Calculated properties

Hf4AuC3 in P63/mmc by r2SCAN => mean Bader charge (Hf) 1.95 e, mean Bader charge (Au) -1.38 e, mean Bader charge (C) -2.13 e
Ag2Te in P-3m1 by r2SCAN+rVV10 => mean Bader charge (Ag) 0.13 e, mean Bader charge (Te) -0.27 e
amorphous Si30.4Y7.1Ca2O34.5N26 by r2SCAN+rVV10 (remark: a learned potential made the glass; this method failed its lab check; its conductivities tend to be low) => Allen-Feldman thermal conductivity (600 K) 1.08 W/(m K)
AlGa2Ni4Sc in R-3m by r2SCAN => absorption of a small sphere in water (400 to 700 nm) 18 μm²/μm³, absorption of a small sphere in water (700 to 1350 nm) 7.8 μm²/μm³
AuLa5Se4 in Immm by r2SCAN+rVV10 => reflectance (450 nm) 19 %, reflectance (550 nm) 22 %, reflectance (633 nm) 39 %, reflectance (650 nm) 44 %
Sn4Pd3IrSr2(101) slab in P-4m2, outermost layer PdSn, subsurface PdSn and PdSn and, on the other side, outermost layer 2 Sr, subsurface IrSn by r2SCAN => mean surface energy 0.96 J/m², mean tensile surface stress averaged over directions 0.7 N/m
Ti2Fe3Al in P4/mmm, on the lattice of V2Fe3Al by PBEsol+DMFT => largest lasting moment of a d shell in the paramagnet 0.192 μB, largest instantaneous moment of a d shell 1.622 μB, mass enhancement of the quasiparticles 1.294
CaScO(BO3) in Pnma by r2SCAN shifted to the HSE06 gap => refractive index at 589 nm (along a) 1.81, refractive index at 589 nm (along b) 1.79, refractive index at 589 nm (along c) 1.80
P63/mcm Mn5Ge3(10-10) on Fm-3m Cu(110) by r2SCAN+rVV10 => work of separation 2.48 J/m², shortest distance across 2.34 Å, contact potential 0.281 eV
IrFeCr2N in Pmm2 by r2SCAN => nearest neighbours (Cr–N) 1.94 Å, nearest neighbours (Fe–N) 1.94 Å, nearest neighbours (Fe–Ir) 2.63 Å
CoMn2Y in P-1 by r2SCAN => computed band gap 0.00 eV
C14H8Cl2N4 in P2_1/c by r2SCAN+rVV10 => mean Bader basin volume (C) 10.0 Å³, mean Bader basin volume (H) 6.3 Å³, mean Bader basin volume (N) 14.1 Å³, mean Bader basin volume (Cl) 28.0 Å³
Cu2Zr2GeSiSb2 in P-4m2 by PBEsol => volume 17.9 Å³/atom
stannite ZnCu2GeSe4 in I-42m, -1% biaxial strain in the (100) plane by PBEsol => volume 21.2 Å³/atom [lab value: unstrained ZnCu2GeSe4 (I-42m): volume 21.73 Å³/atom (diffraction)]
TiVPt14 in Imm2 by PBEsol => formation energy -0.29 eV/atom
SrH4S3O12 in P-1 by r2SCAN+rVV10 => energy above hull 0.0 meV/atom, cohesive energy 4.35 eV/atom, density 2.71 g/cm³
RuSe2 in Pa-3, I-for-Se substitution, in the growth that favours it most by r2SCAN with HSE06 band edges => formation energy with Fermi level at valence band top (charge +1) 0.82 eV, formation energy with Fermi level at valence band top (charge 0) 2.07 eV
NbCu2KS4 in Ama2 by r2SCAN => formation energy -1.00 eV/atom
Ga2CrS4 in P-1 by r2SCAN => mean spins with what they induce (Cr) 3.91 μB
OsAc2O6 in P2_1/c by r2SCAN => magnetic moment 0.00 μB/atom
SnHgRa2 in Pmma by r2SCAN => formation energy -0.55 eV/atom
Ir5TaSc2B2 in P4/mbm by r2SCAN => states at the Fermi level 0.28 per eV per atom
VNbMgO6 in P4_2nm by r2SCAN => hole mass (in the ab plane) 1.9 m_e, hole mass (along c) 3.0 m_e
Al2Ge5O13 in P2/m by r2SCAN+rVV10 => shear modulus 128 GPa, Young's modulus 326 GPa
ZnGaInO4 in P2/m, Al-for-Zn substitution adjacent to a Ga monovacancy, an ordered alloy by PBE0 (remark: the host may rearrange around Al_Zn–v_Ga(+1); Al_Zn–v_Ga(-2) can rearrange into a lower defect; Al_Zn–v_Ga can rearrange into a lower defect) => transition level above valence band (+1/-2) 1.80 eV
CaZnP in C2/m, +3% uniaxial strain along [010], other dimensions held by PET-MAD-S 1.6+D3(BJ) (machine-learned potential) => lowest optical phonon at the zone centre (negative if imaginary) 109.6 cm⁻¹
NbLu2LiO6 in R3 by SevenNet-0+D3(BJ) (machine-learned potential) (remark: without LO-TO splitting) => highest zone-center phonon 702 cm-1
NaNi2(SeO4)2(OH)·H2O in Cm by r2SCAN+U shifted to the HSE06 gap => onset of direct absorption at 1 per μm 5.35 eV, computed onset above band gap 0.66 eV, onset of direct absorption at 10 per μm 6.15 eV, direct absorption at 589 nm 0.00 per μm, efficiency of an ideal solar cell 0.5 μm thick by direct absorption 0.0 %
Fe5Bi4SrO15 in P1 by r2SCAN+U => mean Bader charge (Sr) 1.64 e, mean Bader charge (Bi) 1.93 e, mean Bader charge (Fe) 1.87 e, mean Bader charge (O) -1.25 e
Tl2PbSe2O8 in R-3m, O monovacancy by HSE06 (remark: further charges may be stable; The perfect crystal gains by a distortion that a defect or a carrier set off in another calculation, so it is probably unstable at 0 K, and these numbers are for the undistorted form) => transition level above valence band (+2/0) 0.95 eV, transition level below conduction band (+2/0) 3.91 eV
Al3PtLa2 in P6_3/mmc by r2SCAN => field gradient Vzz (La) 19.9 ×10²¹ V/m², field gradient's asymmetry (La) 0.00, quadrupole coupling size (La) 99.3 MHz, highest NQR line (La) 21.3 MHz, field gradient Vzz (Al) -1.47 ×10²¹ V/m², field gradient's asymmetry (Al) 0.76
ZnIrNb(10-11) slab in P-62m by r2SCAN => surface energy 2.12 J/m2